Simulation summary

Task: estimate the HSE06 + spin-orbit coupling result for negative charge carriers (e⁻) in orthorhombic CdRbBr3 (#62).
Answer: max. power factor/τ (T = 300 K) 2.4 ×10¹⁰ W/(m K² s), max. power factor/τ (T = 600 K) 6.4 ×10¹⁰ W/(m K² s) and max. power factor/τ (T = 900 K) 11 ×10¹⁰ W/(m K² s)

Q: What does PBEsol give for tetragonal PdLi2H2 (#139)?
A: The line resistivity at 8 nm linewidth and 300 K (square cross-section) is 24.6 μΩ·cm.

Q: What does OFR2 give for Pb substituting for Tl in orthorhombic HgTlCl3 (#62) (1 in 8)?
A: The calculated largest gap near EF is 1.775 eV and the calculated occupied-unoccupied gap is 0.000 eV.
Measurements on undoped HgTlCl3 (Pnma) find a band gap of 2.74 eV (single crystal, 292 K, optical absorption edge).

Task: estimate the r2SCAN result for hexagonal In3PtRhTi3 (#174).
Answer: Vzz(Ti) 4.51 ×10²¹ V/m², titanium electric field gradient (EFG) asymmetry parameter 0.17, size of the Ti NMR quadrupolar coupling CQ 26.9 MHz, highest-frequency Ti NQR line 5.75 MHz, Vzz(Rh) 6.12 ×10²¹ V/m² and rhodium electric field gradient (EFG) asymmetry parameter 0.83

Task: estimate the r²SCAN with HSE06 band edges result for Be3Zn on top of HfO2 (remark: a learned potential made the glass; doubtful).
Answer: p-type Schottky barrier 4.39 eV

Task: estimate the r²SCAN+rVV10 result for monoclinic InScS3 (#11) (at 300 K).
Answer: lattice thermal conductivity κL 1.9 W/m-K, lattice contribution to thermal conductivity in the isotopically pure limit 1.9 W/m-K, polycrystalline lattice thermal conductivity (100 nm grain size) 1.5 W/m-K, lattice component of thermal diffusivity 1.3 mm²/s, CV per unit volume 1.53 MJ/(m³ K) and heat-capacity-weighted mean anharmonic linewidth relative to frequency (%) 4.3

Q: What does HSE06 give for the Mg–Cu complex (Mg_{Al}–Cu_{i}) in sapphire (Al2O3) (remark: the host may rearrange around Mg_Al–Cu_i(-2); Mg_Al–Cu_i can rearrange into a lower defect)?
A: The ε(0/2−) − Ev is 7.61 eV and the Ec − ε(0/2−) is 0.50 eV.

Task: estimate the optB88-vdW result for Heusler SnTiCo2.
Answer: spin moment at the Co site 1.04 μ_B and spin moment at the Ti site 0.02 μ_B
Experiment gives it an ordered moment of 1.03 μB (for Co, Moment per Co).

Task: estimate the r2SCAN result for Sc3GaB4 (Pmmm).
Answer: closest B–B contact distance 1.78 Å, shortest Sc–B bond length 2.50 Å and shortest Ga–B bond length 2.54 Å

Task: estimate the r²SCAN + spin-orbit coupling result for holes in Au2AsP2 (C2/m) (remark: The undoped crystal's own electrons and holes change the coefficient by 10 μV/K or more up to 10²⁰ per cm³ at 300 K, up to 10²⁰ at 600 K and up to 10²⁰ at 900 K, and the second set's often at heavier doping and lower temperature too. Those values, of which some even have their sign reversed, hang on the overlap, and on giving electrons and holes the same relaxation time. r2SCAN can close a real gap. HSE06 gives these bands no gap).
Answer: Seebeck coefficient at room temperature and a carrier concentration of 1e+18 cm⁻³ -3 μV K⁻¹, Seebeck coefficient at room temperature and a carrier concentration of 1e+19 cm⁻³ 1 μV K⁻¹, Seebeck coefficient at room temperature and a carrier concentration of 1e+20 cm⁻³ 47 μV K⁻¹ and Seebeck coefficient at room temperature and a carrier concentration of 1e+21 cm⁻³ 26 μV K⁻¹

Task: estimate the r2SCAN result for Ba2CuAu3 (Fmmm).
Answer: elastic stiffness C44 18.3 GPa, elastic stiffness C55 22.6 GPa and elastic stiffness C66 23.1 GPa

Q: What does r²SCAN+U+rVV10 give for KTl2CrCl6 (P21/c)?
A: The magnetisation μ0M is 0.13 T.

Q: What does r²SCAN+rVV10 give for orthorhombic La2GeSb (#63)?
A: The mean La Bader volume is 25.0 Å³, the mean Ge Bader volume is 32.1 Å³ and the mean Sb Bader volume is 42.5 Å³.

Q: What does PBEsol give for tetragonal BiGd2O2 (#139)?
A: The electronic DOS in a window of about ±0.4 eV centered on the Fermi energy is 0.148 states/eV per atom, the spin polarisation of the electronic states near the Fermi level is -15.50 % and the maximum spin magnetic moment on a single atom is 6.827 μ_B.

Q: What does r²SCAN+rVV10 with HSE06 band edges give for Li substituting for Cd in monoclinic ordered Cd0.5Zn0.5Te (#8) (site 2a at 0.24 0 0.91, in the growth that favours it most)?
A: The formation energy E_f of the defect with charge 0 for a Fermi level at the top of the valence band is 0.77 eV and the formation energy E_f of the defect with charge -1 for a Fermi level at the top of the valence band is 0.83 eV.

Task: estimate the r2SCAN result for Sr2P2TeO9 (P-1) (at 300 K).
Answer: phonon thermal conductivity in the a direction inside one 100 nm grain 1.1 W/m-K, phonon thermal conductivity in the b direction inside one 100 nm grain 1.5 W/m-K and grain-interior phonon thermal conductivity parallel to c at 100 nm grain size 1.2 W/m-K

Q: What does HSE06 give for tetragonal HgCs2S2 (#139)?
A: The calculated direct band gap is 3.11 eV and the calculated energy gap including spin-orbit interaction is 3.05 eV.

Task: estimate the r2SCAN result for a sheet of Sn2PtS4Se2 (remark: doubtful).
Answer: ionization potential 6.30 eV

Q: What does r2SCAN give for rhombohedral AuTa2C (#166)?
A: The Vzz(Ta) is 6.28 ×10²¹ V/m², the tantalum electric field gradient (EFG) asymmetry parameter is 0.00, the size of the Ta NMR quadrupolar coupling CQ is 481 MHz, the highest-frequency Ta NQR line is 103 MHz and the carbon electric field gradient (EFG) asymmetry parameter is 0.00.

Task: estimate the r2SCAN result for hexagonal Zn5Y (#191).
Answer: ε2^inter(3 eV) 19 and ε2^inter(5 eV) 7.6

Q: What does r²SCAN's bands fitted to HSE06's (with spin-orbit coupling) give for orthorhombic ScCuBaTe3 (#63)?
A: The band gap used in the calculation (HSE06 with spin-orbit coupling) is 0.60 eV.

Q: What does r2SCAN give for trigonal Cr2C (#162)?
A: The 450 nm reflectance is 56 %, the 550 nm reflectance is 57 %, the 633 nm reflectance is 58 % and the 650 nm reflectance is 58 %.

Q: What does HSE06 give for C substituting for P in monoclinic IrSbP (#14)?
A: The ε(0/−) − Ev is 0.01 eV and the Ec − ε(0/−) is 1.45 eV.

Task: estimate the r2SCAN result for Li2(OH)I (Pnma).
Answer: electron effective mass 0.43 m0